Computed values

compound & space group & case & observed & theory & remark & result \\
\hline
ScCoPtSn & F$\bar{4}$3m, cubic & - & - & DFT (r2SCAN) & - & calculated E$_{g}$ (with SOC) 0.00 eV \\
Ba$_{4}$AsS$_{2}$ & Cmcm, orthorhombic & - & - & r2SCAN+rVV10 & - & crystal binding energy relative to isolated atoms 4.42 eV/atom; mass per unit volume 4.49 g/cm^3 \\
SrCo$_{2}$Si & P6$_{3}$/mmc, hexagonal & - & - & DFT (r2SCAN) & - & interband part of Im ε(ω) at a photon energy of 3 eV 8.1; interband part of Im ε(ω) at a photon energy of 5 eV 4.7 \\
germania & Pna2$_{1}$, orthorhombic & +0.5% strain applied along the [100] axis & unstrained GeO2 (rutile, P42/mnm): highest zone-centre phonon 870 cm⁻¹ (single crystal, nonpolarized backscattering Raman) & DFT (PBEsol) & without LO-TO splitting & top zone-centre optical mode 910 cm^-1 \\
ScNi$_{4}$Ga & Cmmm, orthorhombic & - & - & optB88-vdW & - & V/N 13.4 A^3/atom \\
Sn2Te5 & C2/m & - & - & r2SCAN+rVV10 shifted to the HSE06 gap & - & long-wavelength refractive index 4.68; optical dielectric constant 21.9; real part of the complex refractive index at 589 nm 4.45; Δn(λ → ∞) 2.066; birefringence Δn at 589 nm 1.286; direct absorption onset at α = 1 μm⁻¹ 0.81 eV \\
BaAgF$_{4}$ & C2/c, monoclinic & - & - & DFT (r2SCAN) & - & distance between the nearest silver and fluorine atoms 2.07 Å; distance between the nearest barium and fluorine atoms 2.67 Å \\
CsTl2VBr8 & P2/m & - & - & r2SCAN+rVV10 & - & energy above hull (E$_{hull}$) 91 meV atom⁻¹; crystal binding energy relative to isolated atoms 2.89 eV/atom; mass per unit volume 5.22 g/cm^3; energy of formation including the spin-orbit interaction -1.010 eV/atom \\
Cu$_{3}$Au$_{2}$Sn & C2/m, monoclinic & -3% equibiaxial strain in (010) & - & DFT (PBEsol) & - & V/N 15.2 A^3/atom \\
ordered Ba$_{0.5}$Sr$_{0.5}$Rh$_2$Sn & #187 & - & - & DFT (r2SCAN) & - & N(E$_{F}$) with SOC 0.62 per eV per atom \\
Co$_{2}$O(AsO$_{4}$) & Pnnm, orthorhombic & - & - & r2SCAN+U & - & main component V$_{zz}$ of the EFG tensor at As 7.73 ×10²¹ V/m²; asymmetry parameter η of the As EFG tensor 0.01; magnitude of e²qQ/h at the As site 58.1 MHz; maximum arsenic nuclear quadrupole resonance (NQR) frequency 29.0 MHz \\
CoNi$_{2}$Zn & P4mm, tetragonal & - & - & PBEsol+DMFT & - & max. long-lived d moment (PM state) 0.897 Bohr magnetons; maximum equal-time d-shell moment 1.580 Bohr magnetons; quasiparticle mass enhancement 1/Z 2.312 \\
ordered Hf$_{0.2}$Zr$_{0.8}$Zn & P4/mmm, tetragonal & Ta$_{\mathrm{Hf}}$, 1/4 substitution & - & DFT (PBEsol) & - & ΔE$_{sub}$ 0.91 eV \\
Hf$_{3}$Sn & Pm$\bar{3}$n, cubic & - & - & r2SCAN+D3(BJ)-ATM & - & formation energy per atom -0.26 eV/atom \\
Ti$_{2}$Ni$_{4}$ZnAl & P$\bar{3}$m1, trigonal & - & - & DFT (r2SCAN) & - & mass per unit volume 6.754 g/cm^3; mean nearest-neighbor separation 2.431 Å; a-axis lattice constant 3.991 Å; lattice constant c 7.536 Å; average distance from the Ti site to its 8 nearest neighbors 2.593 Å \\
LiTaS$_{3}$ & Pnma, orthorhombic & +1% equibiaxial strain in (010) & - & DFT (r2SCAN) & - & a-axis lattice constant 6.136 Å; b-axis length 10.79 Å; lattice constant c 5.794 Å; mass per unit volume 4.919 g/cm^3; mean nearest-neighbor separation 2.345 Å; shortest Li nearest-neighbour distance 2.435 Å \\
trigonal Si$_{3}$N$_{4}$ (10$\bar{1}$0) with a SrWO$_{4}$ (001) overlayer & - & - & - & r2SCAN+rVV10 with HSE06 band edges & - & VBO (SrWO$_{4}$ relative to Si$_{3}$N$_{4}$) -2.93 eV; CBO (SrWO$_{4}$ relative to Si$_{3}$N$_{4}$) -3.13 eV \\
RhBi$_{2}$ & Pnnm, orthorhombic & - & - & r2SCAN+rVV10 & - & N(E$_{F}$) with SOC 0.31 per eV per atom \\
CuAl$_{2}$ (110) on a TiCoSb (110) substrate & - & - & - & r2SCAN+rVV10 & this method failed a lab check: work of separation & work of interfacial separation 2.33 J m⁻² \\
Rh2IrGa4 & Cmmm & - & - & DFT (r2SCAN) & metallic, and in good metals electrons carry most of the heat & K/G 2.75; speed of sound (longitudinal) 5.05 km s⁻¹; S-wave velocity V$_{S}$ 2.50 km s⁻¹; average elastic wave velocity v$_{m}$ 2.80 km s⁻¹; T$_{D}$ 339 K; κ$_{L}$,min 0.92 W/m-K \\
Li$_{4}$MoO$_{5}$ & P$\bar{1}$, triclinic & 300 K & - & DFT (r2SCAN) & - & median mean free path of heat-carrying phonons 11 nm; κ-weighted median phonon speed 4.3 km s⁻¹; median phonon lifetime (heat-carrying modes) 2.5 ps \\
MnRhCuZn & I$\bar{4}$m2, tetragonal & - & - & DFT (r2SCAN) & - & main component V$_{zz}$ of the EFG tensor at Mn -1.59 ×10²¹ V/m²; asymmetry parameter η of the Mn EFG tensor 0.00; magnitude of e²qQ/h at the Mn site 12.7 MHz; maximum manganese nuclear quadrupole resonance (NQR) frequency 3.80 MHz; main component V$_{zz}$ of the EFG tensor at Rh 3.18 ×10²¹ V/m²; asymmetry parameter η of the Rh EFG tensor 0.00 \\
Ba$_{2}$HgS$_{5}$ & Pnma, orthorhombic & - & - & r2SCAN+rVV10 & - & elastic tensor component C$_{44}$ 24.5 GPa; elastic tensor component C$_{55}$ 17.4 GPa; elastic tensor component C$_{66}$ 13.2 GPa \\
orthorhombic perovskite terbium orthoferrite & - & - & - & r2SCAN+U & - & spacing between the uppermost valence band and the next one of like spin 0.00 eV \\